Calculated properties

With dielectric-dependent PBE0, we obtain for the a-Al0.7B0.3O1.29N0.14/GaN interface (remark: a learned potential made the glass) a calculated insulator gap of 7.322 eV. Calculations on Zn6Eu11Sb12 (C2/m, No. 12) with r²SCAN+rVV10 yield a states at the Fermi level of 0.17 per eV per atom. Calculations on demicheleite-(Br) (BiSBr) (Pnma) with r²SCAN shifted to the HSE06 gap + spin-orbit coupling yield a refractive index at long wavelengths of 2.90, an electronic permittivity of 8.41, a refractive index at 589 nm of 3.39, a birefringence at long wavelengths of 0.317, a birefringence at 589 nm of 0.524 and an onset of direct absorption at 1 per μm of 2.19 eV. With DFT (r2SCAN), we obtain for EuLi2GeSe4 (I-42m, No. 121) a volume of 23.7 Å³/atom. With DFT (r2SCAN), we obtain for amorphous Fe53Co34Zr13 (remark: a learned potential made the glass; some cells are partly ordered) a harmonic heat capacity (500 K) of 0.395 J/(g K) and a harmonic heat capacity (600 K) of 0.398 J/(g K). Calculations on Ag3Ba (Pmma, No. 51) with r²SCAN+rVV10 yield a volume of 25.4 Å³/atom. With hybrid DFT (HSE06), we obtain for the (1 0 0) face of AlInCu2S2Se2 (C2, No. 5) (film thickness 8.3 Å) a surface energy of 0.90 J/m2. Calculations on ZnNiLa2 (Amm2, No. 38) (+3% equibiaxial strain in (001), other strain components zero) with PET-OMat-S (machine-learned potential) yield a lowest optical phonon at the zone centre (negative if imaginary) of 46.55 cm⁻¹. Calculations on V_O in NbAlBa2O6 (Fm-3m, No. 225) with r²SCAN with HSE06 band edges yield a zero phonon line (hole capture at charge +1) of 3.22 eV, a relaxation energy (hole capture at charge +1) of 0.85 eV, a mean phonon energy (hole capture at charge +1) of 64 meV, a lower bound on the Huang Rhys factor (hole capture at charge +1) of 13.3, a classical barrier to nonradiative capture (hole capture at charge +1) of 1.66 eV and an emission peak if radiative (hole capture at charge +1) of 2.37 eV. With DFT (r2SCAN), we obtain for Th6AsSe2S3 (C2/m, No. 12) an electrons per atom (filled shells, Th 6d) of 2.7, an electrons per atom (filled shells, Th 5f) of 0.6, a band centre from the Fermi level (filled shells, Th 5f) of -1.95 eV, an electrons per atom (filled shells, As 4s) of 1.4, a band centre from the Fermi level (filled shells, As 4s) of -11.25 eV and an electrons per atom (filled shells, As 4p) of 3.6. With r²SCAN with HSE06 band edges, we obtain for Li_i in YB3H12 (Fm-3c, No. 226) (μ_i fixed by the host's decomposition phases) a formation energy with Fermi level at valence band top (charge +1) of -2.81 eV, a formation energy with Fermi level at valence band top (charge 0) of 2.46 eV and a formation energy with Fermi level at valence band top (charge -1) of 9.18 eV. Calculations on W2Fe3Ir4 (C2/m) with DFT (r2SCAN) yield a plasma frequency of 4.31 eV, a rms Fermi velocity of 3.93 ×10⁵ m/s, a resistivity times mean free path of 11.5 ×10⁻¹⁶ Ω m², a lowest plasma frequency of 3.50 eV, a highest plasma frequency of 4.71 eV and a resistivity times mean free path along best axis of 9.58 ×10⁻¹⁶ Ω m². With DFT (PBEsol), we obtain for NpB12 (Fm-3m, No. 225) a plasma energy (carriers by spin, majority) of 1.2 eV, a states at Fermi level (carriers by spin, majority) of 0.54 per eV per atom, an electron phonon coupling lambda (carriers by spin, majority) of 0.056, a transport electron phonon coupling (carriers by spin, majority) of 0.079, a plasma energy (carriers by spin, minority) of 3.4 eV and a states at Fermi level (carriers by spin, minority) of 0.086 per eV per atom. With PET-OMat-S (machine-learned potential), we obtain for Li2S (P6_3/mmc, No. 194) a bulk modulus of 39 GPa. In the lab, Li2S (Fm-3m) shows a bulk modulus of 52 GPa. Calculations on N_O in KNa2O2H (I4mm, No. 107) (Wyckoff site 2a, x = 0, y = 0, z = 0.36) with r²SCAN with HSE06 band edges yield an emission width at 300 K (electron capture at charge 0) of 0.74 eV. Calculations on Al2Sr3N4 (Pnna, No. 52) (absolute temperature 300 K) with DFT (r2SCAN) yield a frequency below which heat is carried in 100 nm grains (50%) of 108 cm-1 and a frequency below which heat is carried in 100 nm grains (90%) of 438 cm-1. With r²SCAN+rVV10 with HSE06 band edges, we obtain for cubic SrZrO3(100) on top of Sr3Sn2O7(100) a valence offset (film less substrate) of 0.540 eV and a conduction offset (film less substrate) of 1.26 eV. With DFT (r2SCAN), we obtain for V3AlC (Pnma) a formation energy of -0.39 eV/atom. Calculations on MgAlO5P (P2_1/c, No. 14) with DFT (r2SCAN) yield a mean Bader basin volume (Mg) of 5.0 Å³, a mean Bader basin volume (Al) of 3.5 Å³, a mean Bader basin volume (P) of 2.7 Å³ and a mean Bader basin volume (O) of 16.7 Å³. With r²SCAN+U shifted to the HSE06 gap, we obtain for hausmannite (Mn3O4) a refractive index at long wavelengths of 2.16, an electronic permittivity of 4.65, a refractive index at 589 nm of 2.27, a birefringence at long wavelengths of 0.323, a birefringence at 589 nm of 0.365 and a Abbe number of 11. Experiment gives it a refractive index of 2.46 (tetragonal, 293 K) and a size of the birefringence of 0.31 (hausmannite, at 589 nm, uniaxial negative). Calculations on TiPb2GeO6 (P4mm, No. 99) with hybrid DFT (HSE06) yield a net magnetic moment of 0.00 μB/atom. Calculations on Nb2Se3S (P3m1) with r²SCAN+rVV10 yield an absorption of a small sphere in water (400 to 700 nm) of 7.3 μm²/μm³ and an absorption of a small sphere in water (700 to 1350 nm) of 3.3 μm²/μm³. With HSE06+D3(BJ), we obtain for C28H26N4S4 (P-1, No. 2) (pressure: 1.5 GPa) a calculated smallest direct gap of 1.230 eV. With DFT (r2SCAN), we obtain for Fe4VSc (F-43m, No. 216) a nearest neighbours (Fe–Fe) of 2.44 Å, a nearest neighbours (Sc–Fe) of 2.87 Å and a nearest neighbours (V–Fe) of 2.87 Å. Calculations on mobile holes (h⁺) in Zn2Cu2Ca3As4 (P-3m1, No. 164) with HSE06 + spin-orbit coupling yield a Seebeck coefficient at 300 K (doping 1e+18 per cm³) of 333 μV/K, a Seebeck coefficient at 300 K (doping 1e+19 per cm³) of 166 μV/K and a Seebeck coefficient at 300 K (doping 1e+20 per cm³) of 65 μV/K. Calculations on Zn2Pt9Ti (P4/mmm, No. 123) with DFT (r2SCAN) yield a reflectance (450 nm) of 64 %, a reflectance (550 nm) of 69 %, a reflectance (633 nm) of 65 % and a reflectance (650 nm) of 64 %. With DFT (r2SCAN), we obtain for FeCo2B (Pnma) (at 600 K) a frequency below which heat is carried in 100 nm grains (50%) of 110 cm-1 and a frequency below which heat is carried in 100 nm grains (90%) of 217 cm-1. Calculations on Ta5As4 (I4/m) with DFT (r2SCAN) yield a superconducting temperature at other mu star (0.10) of 0.12 K and a superconducting temperature at other mu star (0.16) of 0.00 K. With r²SCAN, harmonic, we obtain for InZn3Sc4 (R-3m, No. 166) a top of the phonon spectrum by r2SCAN of 260 cm⁻¹, a lowest phonon among the waves that double the cell (negative if imaginary) by r2SCAN of 51 cm⁻¹, a ratio of the lowest phonon gap's upper edge to its lower (1 if there is no gap) by r2SCAN of 1, a root-mean-square displacement of Zn along one axis at 0 K by r2SCAN of 0.05 Å, a mean frequency of Zn's vibrations by r2SCAN of 117 cm⁻¹ and a mean force constant of Zn by r2SCAN of 60 N/m. With DFT (r2SCAN), we obtain for MnTa8 (I4/mmm, No. 139) a states at the Fermi level of 1.10 per eV per atom. With DFT (r2SCAN), we obtain for IrRuHfSc (F-43m, No. 216) a net magnetic moment of 0.00 μB/atom. With r²SCAN+rVV10, we obtain for AgI (P-3m1) a volume of 31.9 Å³/atom. As measured, AgI (P6mm) has a volume of 34.45 Å³/atom (diffraction).